Calculated properties

Compound	Symmetry	Case	experiment	Functional	Remark	Result
tetragonal SnCdTl2Te4	I-42m	T = 300 K	-	r2SCAN+rVV10	-	median heat-carrier speed in the most thermally conductive direction 0.98 km s⁻¹; median lifetime of heat-carrying phonons along the direction of highest thermal conductivity 2.7 ps
Ba2SrMn2O8	R-3m	-0.75% biaxial strain in the (0001) plane	-	DFT-PBEsol	without LO-TO splitting	highest optical phonon frequency at Γ 859 cm⁻¹
tetragonal MnPdLaGe2	I-4m2	(1 0 0) slab, 4.2 Å thick film	-	DFT-r2SCAN	doubtful: it includes the strain energy of another functional's geometry	surface energy γ 1.4 J/m2
mu-Co6Nb7	-	-	-	DFT-r2SCAN	-	magnetic moment 0.0 Bohr magnetons per atom
monoclinic ScAu2FeO6	C2/c	-	-	r2SCAN+U	-	density-of-states mass of conduction electrons 1.8 m_0; effective density of states in the conduction band at 300 K 6.2e+19 per cm³; energy separation to the next conduction band of the same spin 0.25 eV; effective hole mass 2.5 m_0; density of states effective mass of holes 6.1 m_0; effective density of states in the valence band at 300 K 3.7e+20 per cm³
monoclinic KCO2N5	P21/c	-	-	r2SCAN shifted to the HSE06 gap	-	n(589 nm) at 46° from c 1.42; nb(589 nm) 1.85; 589 nm refractive index along an indicatrix axis inclined at 39° to a 1.91
tetragonal Nb4N5	I4/m	T = 300 K	-	DFT-r2SCAN	-	frequency at 50% cumulative lattice thermal conductivity for 100 nm grains 134 cm⁻¹; frequency at 90% cumulative lattice thermal conductivity for 100 nm grains 226 cm⁻¹
MgSc2S4(110) (Fd-3m)/Mg3Nb6O11(11-20) (P-3m1) interface	-	-	-	r2SCAN+rVV10	-	work of separation 1.82 J/m2; minimum distance across the interface d_min 1.97 Å; interface dipole Δ 0.03 eV
orthorhombic Sn3Ni2Fe	Cmmm	-	-	DFT-r2SCAN	-	mass density 8.36 g/cm3; formation energy ΔEcp relative to the most competing phases 97 meV atom⁻¹; electronic DOS g(EF) 0.46 per eV per atom
monoclinic Be2MgSe3	Cc	-	-	DFT-r2SCAN	-	Be rms vibrational amplitude per axis at 0 K 7.0 pm; Be rms vibrational amplitude per axis at 300 K 10.0 pm; Mg rms vibrational amplitude per axis at 0 K 5.8 pm; Mg rms vibrational amplitude per axis at 300 K 10.4 pm; Se rms vibrational amplitude per axis at 0 K 4.1 pm; Se rms vibrational amplitude per axis at 300 K 8.7 pm
orthorhombic AuPdSrGe2	F222	-	-	PET-OMat-S (machine-learned potential)	-	largest normal-mode wavenumber at the simulation cell's Brillouin-zone center 186.9 cm⁻¹
monoclinic VSrK2B5O12	P21	-	-	r2SCAN shifted to the HSE06 gap	-	589 nm refractive index along an indicatrix axis inclined at 38° to a 1.62; nb(589 nm) 1.65; n(589 nm) at 47° from c 1.69
orthorhombic Pt2LaCa	Amm2	-	-	DFT-r2SCAN	-	density of states at the Fermi level with spin-orbit coupling 0.52 per eV per atom; cohesive energy including spin-orbit coupling 5.15 eV per atom
BeAt2O6	P21	-	-	DFT-r2SCAN	-	shortest Be–O distance 1.63 Å; shortest At–O distance 1.93 Å
orthorhombic HfGe2 (hafnium digermanide)	Cmcm	-	volume 18.03 Å³/atom (diffraction)	DFT-r2SCAN	-	V/N 18 A^3/atom
hexagonal mercury oxide	-	-	formation enthalpy -21.4 kcal/mol (hexagonal, 298 K)	rev-vdW-DF2	-	formation energy -0.4 eV per atom